Compound & Symmetry & Case & measured & Method & Volume [Å³ per atom] \\
\hline
Pb2TeBr2 & C2/m & - & - & rVV10 & 35.6 \\
trigonal RbNaSn$_{2}$As$_{2}$ (rubidium sodium tin arsenide) & No. 156 & - & - & r²SCAN+rVV10 & 29.8 \\
rhombohedral Zn$_{2}$Cd$_{5}$S$_{6}$Se & No. 160 & ε_[0001] = -1%, uniaxial & - & PET-OMAD-S (machine-learned potential) & 23.5 \\
orthorhombic intermetallic Mg$_{6}$AuGa$_{5}$ & No. 65 & - & - & r²SCAN & 18.4 \\
monoclinic UBa$_{2}$P$_{2}$O$_{10}$ & No. 12 & - & volume = 15.35 Å³/atom (293 K, diffraction) & PET-MAD-S 1.6 (machine-learned potential) & 15.6 \\
cubic LaN$_{2}$ (lanthanum nitride) & No. 225 & - & - & r²SCAN & 16.6 \\
orthorhombic NbGaSi (niobium gallium silicide) & No. 63 & - & - & r²SCAN & 15.4 \\
tetragonal ScB$_{3}$N$_{4}$ & No. 115 & - & - & HSE & 7.5 \\
Li2CdSnS4 & I-42m & - & Li2CdSnS4 (Pmn21): volume = 22.48 Å³/atom (296 K, diffraction) & GGA-PBEsol & 22.2 \\
Sr3Mg2P4 & C2/m & - & - & GGA-PBEsol & 23.9 \\
zinc-blende CdSe & F-43m & -3% biaxial strain in the (111) plane & unstrained CdSe (P63mc): volume = 28.05 Å³/atom (diffraction) & r²SCAN & 27.9 \\
rhombohedral intermetallic Mg$_{4}$Zn$_{2}$Ga & No. 166 & - & - & r²SCAN & 19.6 \\
monoclinic Cu$_{2}$K$_{2}$TeO$_{6}$ & No. 12 & - & - & r²SCAN+U & 14.2 \\
tetragonal intermetallic LaY$_{2}$In & No. 123 & - & - & r²SCAN & 31.1 \\
monoclinic HgSnS (mercury tin sulfide) & No. 11 & - & - & r²SCAN+rVV10 & 27.4 \\
orthorhombic ZnInTlSiTe$_{4}$ & No. 23 & - & - & HSE & 30.9 \\